- H8C2INO (P-1, 26 atoms per cell, 150 K, diffraction): cell volume (measured) 274.2 Å³, or 10.55 Å³ per atom
- FeS2 (pyrite, Pa-3, 12 atoms per cell): cell volume (measured) 159 Å³, or 13.25 Å³ per atom
- Ti (P63/mmc, 2 atoms per cell, diffraction): cell volume (measured) 35.32 Å³, or 17.66 Å³ per atom
- RhSn2 (C16, I4/mcm, Z = 4, phase stable above 500 C): cell volume (measured) 232.4 Å³, or 19.37 Å³ per atom
- LiPN2 (I-42d, 16 atoms per cell, diffraction): cell volume (measured) 149 Å³, or 9.31 Å³ per atom
- MgPd (Pm-3m, Z = 1, diffraction): cell volume (measured) 30.37 Å³, or 15.19 Å³ per atom
- K3P2H7C4O12 (P-1, 56 atoms per cell, diffraction): cell volume (measured) 695.3 Å³, or 12.42 Å³ per atom
- PbClF (P4/nmm, Z = 2, diffraction): cell volume (measured) 122.4 Å³, or 20.40 Å³ per atom